DFT results

Compound; Space group; Case; Theory; Remark; Result; lab value
Cd3Ni2SnO7; R-3m, No. 166; start: HSE06; G0W0@HSE06; -; "E_g (G0W0/HSE06) 2.20 eV; smallest direct QP gap between same-spin bands from one-shot GW on HSE06 2.31 eV; CBM exchange splitting (G0W0, HSE06 starting point) 0.00 eV; energy separation between spin-up and spin-down valence band maxima from one-shot GW on HSE06 0.00 eV"; -
Sr2CuZn4Si3; P-4m2, No. 115; -; r2SCAN meta-GGA; -; V/N 18.7 Å³ per atom; -
K2MgGeTe4; I-42m, No. 121; -; r2SCAN+rVV10; -; "G-modulus 13 GPa; Young's modulus 33 GPa"; -
Li2Cu5Si4O14; P-1, No. 2; -; r2SCAN+U; -; "volumetric mass density 4.11 g/cm³; formation energy ΔE_cp relative to the most competing phases 22 meV atom⁻¹"; -
La4Bi2SbSe; P2/m, No. 10; -; r2SCAN+rVV10; -; density of states at the Fermi level with spin-orbit coupling 0.32 per eV per atom; -
δ′-SrSiO3(001) slab; -; top layer O, then SrO; r2SCAN meta-GGA; -; outward relaxation of surface O atoms relative to the slab center -0.04 Å; -
Cu2GaAlSe4(102) slab; I-42m, No. 121; top layer Cu2GaAlSe4, then Cu2GaAlSe4; r2SCAN meta-GGA; -; specific surface energy 0.44 J/m^2; -
S; C2/c, No. 15; under 2 GPa; rev-vdW-DF2; -; conduction-band effective mass 0.55 mₑ; -
GeS; P3m1, No. 156; -; r2SCAN+rVV10; -; E_form -0.21 eV atom⁻¹; GeS (Pnma): formation enthalpy = -69 kJ/mol (298 K)
a-Hf0.82Sc0.13Mg0.05O1.89; -; -; r2SCAN+rVV10; a learned potential made the glass; "harmonic phonon specific heat at 500 K 0.350 J/g·K; harmonic phonon specific heat at 600 K 0.362 J/g·K"; -
a-Zn0.4Ga0.24Si0.21Sn0.15O1.48; -; -; r2SCAN+rVV10; a learned potential made the glass; "Cahill minimum lattice thermal conductivity at 300 K 0.95 W/m·K; κ_min (Cahill-Pohl, high-T limit) 1.1 W/m·K; longitudinal sound velocity 5.13 km s⁻¹; transverse sound velocity v_t 2.63 km s⁻¹"; -
Ba5PdAu; C2/c; -; r2SCAN meta-GGA; -; "EFG V_zz (Pd) -8.28 ×10²¹ V/m²; palladium electric field gradient (EFG) asymmetry parameter 0.18; magnitude of the Pd quadrupole coupling constant 132 MHz; highest Pd NQR frequency 39.4 MHz"; -
ScTiPd4Al2; P4/mmm, No. 123; -; r2SCAN meta-GGA; -; "average QTAIM atomic volume of Sc 9.9 Å^3; average QTAIM atomic volume of Ti 9.6 Å^3; average QTAIM atomic volume of Pd 21.4 Å^3; average QTAIM atomic volume of Al 9.2 Å^3"; -
CdTe; -; migration of the boron interstitial, q=+1; HSE06 hybrid DFT; -; migration barrier for 3D percolation 0.83 eV; -
Co; P6/mmm, No. 191; -; r2SCAN meta-GGA; -; V/N 10.8 Å³ per atom; Co (Fm-3m): volume = 11.13 Å³/atom (diffraction)
gamma-SeO2; Pmc21, No. 26; -; r2SCAN+rVV10 and r2SCAN; signs depend on the cell's orientation; "e15 -0.89 C/m²; e24 -0.34 C/m²; e31 -0.55 C/m²; e32 -0.14 C/m²; e33 -0.77 C/m²"; -